Calculated properties

r2SCAN meta-GGA predicts that PdPt6Sn in P4/mmm has a plasma frequency ωp of 5.12 eV, a root-mean-square Fermi velocity of 3.88 ×10⁵ m/s, a product of electrical resistivity ρ and carrier mean free path λ of 8.04 ×10⁻¹⁶ Ω m², a minimum unscreened plasma frequency of 5.10 eV, a maximum plasma energy ħω_p of 5.13 eV and a product of resistivity and electron mean free path along the most favourable axis of 8.04 ×10⁻¹⁶ Ω m². r2SCAN+rVV10 gives SnSe2 in I-42d a VB1–VB2 splitting of 0.11 eV. r2SCAN meta-GGA gives MgAgP in F-43m (at T = 300 K) a lattice thermal conductivity of 3.0 W/m-K, a lattice thermal conductivity without isotope scattering of 3.0 W/m-K, a lattice thermal conductivity at a crystallite size of 100 nm of 1.9 W/m-K, a lattice thermal diffusivity (D_lat) of 1.5 mm²/s, a CV of 2.03 MJ/(m³ K) and a heat-capacity-weighted anharmonic linewidth-to-frequency ratio in percent of 4.0. r2SCAN+rVV10 predicts that Cs2Y2PaS6 in C2/m has a magnitude of ms(Pa) with SOC of 0.82 Bohr magnetons and a net μ_spin (SOC) of 0.93 μB per formula unit. DFT (PBEsol) predicts that AgCuAl2Se4 in Amm2 has a bulk modulus K of 67 GPa. Measurements on SnSe (phase not stated) find a band gap of 0.9 eV (indirect, bulk). DFT-LDA predicts that NaCl-type SnSe (starting from the Pmmn structure) has a calculated bandgap energy of 0.00 eV. r2SCAN with HSE06 band edges predicts that a ScSi/Si(111) Schottky junction, with interfacial Er (remark: this method failed its lab check; 4f levels left out) has an electron injection barrier of 0.40 eV and a hole injection barrier of 0.72 eV. In experiments on SnS (Pnma), the surface ionisation energy is 4.71 eV (single crystal, 300 K, XPS). DFT (PBEsol) predicts that a (001) slab of SnS in P2_12_12_1 (8.3 Å thick layer) (remark: doubtful: the cells may differ in a second way, such as a distortion that only some of them made, so their differences needn't come from the stated change) has a surface IP of 4.99 eV. r2SCAN meta-GGA gives Hf5Si3 in P6_3/mcm (at T = 600 K) a median vg (heat carriers, highest-κ direction) of 2.2 km/s and a median lifetime of phonons carrying heat along the best-conducting direction of 20 ps. r2SCAN meta-GGA gives LaMn2O6 in P-31m a bulk modulus K of 156 GPa. r2SCAN meta-GGA predicts that YRhAu2 in P4/mmm has an average Bader charge of Y of 1.78 e, an average Bader charge of Rh of -0.51 e and an average Bader charge of Au of -0.63 e. r2SCAN+rVV10 gives Cs4La3PaS8 in R-3m an E_form of -2.06 eV atom⁻¹. r2SCAN meta-GGA gives TaNb4V in P-3m1 a reflectance at a wavelength of 450 nm of 54 %, a reflectance at a wavelength of 550 nm of 57 %, a reflectance at a wavelength of 633 nm of 59 % and a reflectance at a wavelength of 650 nm of 61 %. r2SCAN meta-GGA gives Sc4O in Cmce an average Bader charge of Sc of 0.40 e and an average Bader charge of O of -1.59 e. MS-B86bl gives an O-on-N substitution (ON) (next to 3 Al and 3 Y) in Y3Sc2Al2N7 in C2/m (1 of 21 replaced) (remark: doubtful) a total spin moment per cell of 0.377 Bohr magnetons and a largest atomic spin magnetic moment of 0.038 Bohr magnetons. r2SCAN meta-GGA gives the (100) surface of CrGe in P213 a vacuum work function of 4.31 eV. r2SCAN meta-GGA predicts that MgZr4C2Bi in P-6m2 has a main component Vzz of the EFG tensor at Mg of -2.45 ×10²¹ V/m², an asymmetry parameter of the electric field gradient at Mg of 0.00, a modulus of the magnesium nuclear quadrupole coupling e²Qq/h of 11.8 MHz, a highest zero-field quadrupole resonance frequency of the Mg nuclei of 3.53 MHz, a main component Vzz of the EFG tensor at C of 0.14 ×10²¹ V/m² and an asymmetry parameter of the electric field gradient at C of 0.00. r2SCAN+rVV10 gives Cs2KThAt6 in P4/mmm a total DOS at the Fermi energy calculated with SOC of 0.42 per eV per atom. DFT (PBEsol) predicts that Be2SSe in I-42d (at 15 GPa) has a lowest ω_opt(Γ) (< 0 if imaginary) of 149.9 cm⁻¹, a direction-averaged lattice contribution to the thermal conductivity at room temperature of 86.39 W/m-K, an in-plane (⊥ c) lattice thermal conductivity at room temperature of 86.92 W/m-K, a lattice thermal conductivity parallel to c (300 K) of 85.33 W/m-K and a mean κ_lat of the monoisotopic crystal at room temperature of 111.4 W/m-K. r2SCAN meta-GGA predicts that ThCo3 in R-3m (remark: the magnetic order is undecided) has a maximum atomic magnetic moment μ_max of 1.54 Bohr magnetons, a saturation magnetic polarisation Js of 0.00 T, a magnitude of the spin polarisation P at the Fermi energy of 0.00 % and an energy by which FM order is favored over the best competing order of -1 meV per magnetic atom. r2SCAN meta-GGA predicts that Sc2PtAlS in P4/nmm has a lightness (L*) of 71, a CIE 1976 a* coordinate of 4, a b* value of 5 and a C* of 6. r2SCAN meta-GGA gives Ca2Cu3Ga5 in P-4m2 a product of resistivity and electron mean free path along the least favourable axis of 46.7 ×10⁻¹⁶ Ω m². r2SCAN meta-GGA gives KHf2SbSe6 in P-31m a calculated bandgap energy of 1.77 eV. r2SCAN meta-GGA gives SrCoRuSi2 in I-4m2 an unscreened free-carrier plasma energy ħω_p of 3.60 eV, a minimum principal-axis bare plasma energy ħω_p,min of 3.06 eV, a lowest-energy plasmon of 14.98 eV, a total solar absorptance of an opaque surface of 52 %, a luminous transmittance T_lum for a 10 nm thin film of 35 % and a hyperbolic window width of 0.00 eV. r2SCAN meta-GGA gives Rb2PbAs2O7 in C2/c a ΔE_hull of 0.0 meV per atom, an energy of cohesion of 4.15 eV atom⁻¹, a crystallographic density Dx of 5.00 g/cm3 and an E_form (SOC) of -1.625 eV atom⁻¹. As measured, SbF3 (Ama2) has a volume of 16.76 Å³/atom (diffraction). PET-MAD (a learned potential that was trained on r2SCAN), at its own relaxed structure and not DFT's gives SbF3 in Ama2 an atomic volume of 16.0 A^3/atom. r2SCAN+rVV10 gives Rb3Pb2USe6 in C2/m an atomic volume of 32.1 A^3/atom. r2SCAN+U+rVV10 predicts that Tl3FeI5 in P2_1/m has an atomic volume of 37.0 A^3/atom. r2SCAN+rVV10 gives HfO2(010) (Pbca)/pyroxene-type BiGaO3(001) a work of separation of 2.03 J m-2, a shortest nearest-neighbour distance across the interface of 1.95 Å and an interface dipole potential step ΔV of -0.49 eV. r2SCAN meta-GGA gives LaTlSe2 in R-3m (remark: without LO-TO splitting) a maximum zone-center phonon frequency (no LO-TO splitting) of 153 cm⁻¹. r2SCAN meta-GGA gives Ta9O21(PO4) in I-4 a bulk modulus K of 198 GPa. r2SCAN meta-GGA predicts that CdMnGa4S8 in P-4 has an in-plane (ab) hole effective mass of 6.4 m_0 and a c-axis hole mass mh,c of 7.7 m_0.